First-principles data

| crystal | observed | method | shear modulus μ [GPa] | Young's modulus [GPa] |
|---|---|---|---|---|
| A-site-ordered perovskite Ti₄Cu₃CaO₁₂ | Young's modulus = 256 GPa (powder, instrumented indentation) | r2SCAN+U | 124 | 314 |